compound	symmetry	case	method	remark	ω_max(Γ) [1/cm]	measured
BeTe	P42/mnm	-	PBEsol+D3(BJ)	without LO-TO splitting	531	BeTe (F-43m): highest zone-centre phonon 461 cm⁻¹ (film, Raman scattering)
MnOZr3	Pm-3m	-3% axial strain in the [110] direction	CHGNet 0.3.0 (machine-learned potential)	without LO-TO splitting	468	-
Mo2C	P-31m	-	PET-OMAD-S (machine-learned potential)	without LO-TO splitting	683	-
spinel N4Sn3	Fd-3m	-	DFT-r2SCAN	without LO-TO splitting	740	-
MnOSeSr	P21/m	-	DFT-r2SCAN	without LO-TO splitting	606	-
AlCu2InTe4	I-4	-	DFT-PBEsol	without LO-TO splitting	296	-
Au5Fe	Cmmm	-	DFT-HSE06	without LO-TO splitting	163	-
Ag2Pt3Zn	P4/mmm	-	DFT-HSE06	without LO-TO splitting	215	-
GaLaS4Sr	P21/m	-	r2SCAN+rVV10	has imaginary modes; without LO-TO splitting	390	-
A-site-ordered perovskite Al4Mn3O12Y	-	-	r2SCAN+U	without LO-TO splitting	700	-
Mg3HgSe4	P-43m	+0.8% biaxial strain in the (111) plane	DFT-r2SCAN	without LO-TO splitting	296	-
CeS6Sb2Tl2	C2/m	-	r2SCAN+rVV10	has imaginary modes; without LO-TO splitting	275	-
Ba2Cu2Eu2O11Ti2	P4/mmm	-	DFT-r2SCAN	has imaginary modes; without LO-TO splitting	713	-
trirutile Bi2MgO6	-	(001) biaxial strain, ε = +1%	DFT-PBEsol	without LO-TO splitting	630	-
As2La3S	Immm	-	DFT-PBEsol	without LO-TO splitting	222	-
KMnHP3O10	C2/c	-	r2SCAN+U	has imaginary modes; without LO-TO splitting	1443	-
As2CaCu2La	P-3m1	-	DFT-PBEsol	without LO-TO splitting	239	-
B6Ba3F2O11	P21	-	DFT-r2SCAN	without LO-TO splitting	1408	-
RhV	Pm-3m	-	DFT-PBEsol	without LO-TO splitting	165	-
CuGeZn	F-43m	at the lattice parameters of AuZnGe	rev-vdW-DF2	without LO-TO splitting	121	-
Al2Ga5InSb8	R3m	-	DFT-r2SCAN	without LO-TO splitting	326	-
H11Na2O8P	Pmn21	+3% axial strain in the [100] direction	PET-OMat-S+D3(BJ) (machine-learned potential)	without LO-TO splitting	3503	-
HfTe2	P-3m1	-	DFT-r2SCAN	without LO-TO splitting	179	-
Ca2Al(SO4)2ClF2·4H2O	I4/m	-	DFT-r2SCAN	without LO-TO splitting	3499	-
Sr2Hf3S8	C2/m	-	r2SCAN+rVV10	without LO-TO splitting	363	-
Cd3Te4Zn	R3m	-	rev-vdW-DF2	without LO-TO splitting	191	-
In5N2P2As	R3m	+2.4% biaxial strain in the (0001) plane, other dimensions held	DFT-PBEsol	without LO-TO splitting	494	-
Al5N4As	R-3m	-	DFT-PBEsol	without LO-TO splitting	802	-
O8SiSr6	Fm-3m	-	DFT-PBEsol	without LO-TO splitting	522	-
Ba2N8Si5	Pmn21	-	DFT-r2SCAN	without LO-TO splitting	1146	-
AgHfO7Si2	C2	-	DFT-r2SCAN	without LO-TO splitting	1080	-
HgSe4TeZn4	Imm2	-	DFT-r2SCAN	without LO-TO splitting	226	-